Calculated properties

Calculations on LaGdPtTe3 [Cmcm] with r2SCAN yield an atomic volume of 29 Å^3/atom.
Calculations on B1 ZrC (+1.5% biaxial strain parallel to (001)) with PBEsol yield an atomic volume of 13 Å^3/atom. In the lab, unstrained ZrC (Fm-3m) shows a volume of 12.98 Å³/atom (298 K, diffraction).
Calculations on Be3Zr2Si [P-6m2] with r2SCAN yield an atomic volume of 14 Å^3/atom.
With PBE, we obtain for AlB2-type ScB2 an atomic volume of 10 Å^3/atom. In the lab, ScB2 (P6/mmm) shows a volume of 10.08 Å³/atom (diffraction).
With r²SCAN+rVV10, we obtain for NaNbF6 [Fm-3m] an atomic volume of 18 Å^3/atom.
With r²SCAN+D4, we obtain for Zr5Te6 [Pm] an atomic volume of 26 Å^3/atom.
With r2SCAN, we obtain for Rb2B2As2O7 [R-3m] an atomic volume of 14 Å^3/atom.
Calculations on MgLiPS4 [I-4] with r2SCAN yield an atomic volume of 23 Å^3/atom.
Calculations on lithiophilite (MnLiPO4) (+2.4% biaxial strain parallel to (001)) with PET-OMat-S (machine-learned potential) yield an atomic volume of 12 Å^3/atom. When unstrained MnLiPO4 (Pnma) is measured, the volume is 10.81 Å³/atom (diffraction).
Calculations on CsPbAsO4 [C2] with r2SCAN yield an atomic volume of 24 Å^3/atom.
With r2SCAN, we obtain for Pt2W [Immm] an atomic volume of 15 Å^3/atom.
With r2SCAN, we obtain for Hg3S2I2 [R-3m] an atomic volume of 34 Å^3/atom.
Calculations on K2Al2As2O7 [P63mc] with r²SCAN+rVV10 yield an atomic volume of 16 Å^3/atom.
With r²SCAN+rVV10, we obtain for Y3H5Se [P4/nmm] an atomic volume of 13 Å^3/atom.
With optB88-vdW, we obtain for Ir3V [Pm-3m] an atomic volume of 14 Å^3/atom. In the lab, Ir3V (Pm-3m) shows a volume of 13.83 Å³/atom (diffraction).
Calculations on cubic perovskite PbRbCl3 with PBE yield an atomic volume of 37 Å^3/atom.
Calculations on SrGa3Te4 [P-3m1] with r²SCAN+rVV10 yield an atomic volume of 34 Å^3/atom.
Calculations on Ir2YSi2 [I4/mmm] with PBEsol+SOC yield an atomic volume of 16 Å^3/atom. Experiment gives Ir2YSi2 (P4/nmm) a volume of 16.12 Å³/atom (293 K, diffraction).
With PBE, we obtain for fcc Cu an atomic volume of 12 Å^3/atom. Experiment gives it a volume of 11.81 Å³/atom (diffraction).
Calculations on PtNi3Si4 [Cmc21] (-1.6% uniaxial strain along [010]) with GFN1-xTB (tight binding) (remark: doubtful: it relaxed to a cell whose proportions differ from the given one's by over 8%) yield an atomic volume of 15 Å^3/atom.
With r2SCAN, we obtain for Co2ZrAl [Fm-3m] an atomic volume of 14 Å^3/atom.
With PET-MAD-S 1.6 (machine-learned potential), we obtain for SbBN2 [P-4m2] an atomic volume of 10 Å^3/atom.
Calculations on Pa3Ir [I-42m] with r2SCAN yield an atomic volume of 23 Å^3/atom.
Calculations on WLa3N5 [P63mc] with r2SCAN yield an atomic volume of 17 Å^3/atom.
With r2SCAN, we obtain for BiBa2Cs2I3 [R-3m] an atomic volume of 52 Å^3/atom.
With PBEsol, we obtain for AlInPAs [R3m] an atomic volume of 24 Å^3/atom.
With r2SCAN, we obtain for LuHO [F-43m] an atomic volume of 11 Å^3/atom.
Calculations on NiCoH2 [R-3m] with r2SCAN yield an atomic volume of 6 Å^3/atom.
Calculations on RhTe2 [Pnnm] with r²SCAN+rVV10 yield an atomic volume of 24 Å^3/atom. When RhTe2 (Pa-3) is measured, the volume is 22.27 Å³/atom (diffraction).
Calculations on LiScAs2O7 [C2] with r2SCAN yield an atomic volume of 12 Å^3/atom.
Calculations on BiCoTh [F-43m] with r2SCAN yield an atomic volume of 24 Å^3/atom.
With r²SCAN+rVV10, we obtain for SiTe [Cmc21] an atomic volume of 29 Å^3/atom.